First-principles data

1. amorphous 67.1SiO₂–9.2P₂O₅–17.3TiO₂–6.4B₂O₃ (mol%): r2SCAN+rVV10 (remark: a learned potential made the glass; the cells have voids) average B Born effective charge Z* 2.27 e, average O Born effective charge Z* -1.69 e, average P Born effective charge Z* 3.64 e, average Si Born effective charge Z* 3.42 e, average Ti Born effective charge Z* 4.06 e
2. Na₂HP₃O₉ (P1̄, no. 2): r2SCAN K/G 1.67, longitudinal sound velocity 4.82 km/s, transverse speed of sound 2.78 km/s, Debye-averaged speed of sound 3.09 km/s, T_D 397 K, minimum lattice contribution to the thermal conductivity 1.1 W/m-K
3. Al₀.₈₁₂₅Ga₀.₁₈₇₅As₀.₃₇₅Sb₀.₆₂₅/InAs₁₋ₓSbₓ (x = 0.1875) heterojunction on GaSb(001): HSE06+SOC conduction band step from Al₀.₈₁₂₅Ga₀.₁₈₇₅As₀.₃₇₅Sb₀.₆₂₅ to InAs₀.₈₁₂₅Sb₀.₁₈₇₅ -1.093 eV, valence band step from InAs₀.₈₁₂₅Sb₀.₁₈₇₅ to Al₀.₈₁₂₅Ga₀.₁₈₇₅As₀.₃₇₅Sb₀.₆₂₅ -0.067 eV, calculated E_g(Al₀.₈₁₂₅Ga₀.₁₈₇₅As₀.₃₇₅Sb₀.₆₂₅) 1.271 eV, calculated E_g(InAs₀.₈₁₂₅Sb₀.₁₈₇₅) 0.111 eV
4. Ag3TaS4 (P-43m): r2SCAN+rVV10 shear modulus 11 GPa, Young's modulus E 28 GPa
5. LiLuS2 (R-3m): PET-OMat-S (machine-learned potential) bulk modulus 51 GPa
6. gamma-gallium selenide (R3m, no. 160), external pressure of 4.5 GPa: PET-OMAD-S+D3(BJ) (machine-learned potential) atomic volume 20.9 A^3/atom; vs expt.: GaSe (P63/mmc) at ambient pressure: volume = 24.24 Å³/atom (diffraction)
7. C₉H₃Cl₃N₄O₅ (P2₁, no. 4): r2SCAN+rVV10 hull distance 530 meV/atom, E_coh 4.82 eV atom⁻¹, mass density 1.92 g/cm³
8. In₉Mg₂Ba₃ (Immm, no. 71): r2SCAN C44 25.0 GPa, C55 21.7 GPa, C66 29.7 GPa
9. beta-Nb2N (P-31m): PBEsol mass density 8.38 g/cm³, ΔE vs. competing phases -151 meV/atom, total density of states (TDOS) at E_F 0.38 per eV per atom; vs expt.: Nb2N (phase not stated): density = 8.08 g/cm³
10. OsPbAg₂Cl₈ (P2/m, no. 10): r2SCAN+rVV10 electronic density of states N(E_F) with SO coupling 0.33 per eV per atom
11. Pa₂SrCs₂S₇ (I4/mmm, no. 139): r2SCAN+rVV10 shifted to the HSE06 gap calculated offset of the absorption onset above the band gap 0.43 eV, threshold energy for direct absorption of 10 per micrometer 2.62 eV, optical absorption coefficient for vertical transitions at a wavelength of 589 nm 0.00 per μm, η_max of an ideal 0.5 μm thick solar cell (direct transitions only) 10.3 %
12. KCa₄B₃O₉ (Ama2, no. 40): HSE06 calculated VBM–CBM gap 6.49 eV
13. CuCo₃Sc₄ (P4/mmm, no. 123): r2SCAN enthalpy of formation -0.30 eV atom⁻¹
14. yttrium dialuminide (P6₃/mmc, no. 194): r2SCAN imaginary part of the interband dielectric function at 0.5 eV 72, imaginary part of the interband dielectric function at 0.75 eV 42, imaginary part of the interband dielectric function at 1 eV 33, imaginary part of the interband dielectric function at 1.25 eV 26, imaginary part of the interband dielectric function at 1.5 eV 20, imaginary part of the interband dielectric function at 2 eV 28
15. C4H4FN3O (P21/c), at 2 GPa: HSE06+D3 cell parameter a 3.768 Å, b 9.328 Å, lattice parameter c 13.06 Å, mass density 1.927 g/cm³, average nearest-neighbor distance 1.164 Å, shortest C–neighbor distance in the first coordination shell 1.078 Å; vs expt.: C4H4FN3O (P21/c): a = 4.063 Å (single crystal, 150 K, single-crystal X-ray diffraction, on the paper's own axes)
16. ordered AlP₀.₅As₀.₂₅Sb₀.₂₅ (P3m1, no. 156): r2SCAN (remark: doubtful) lattice thermal conductivity κ_L along c at 300 K 21.60 W/m-K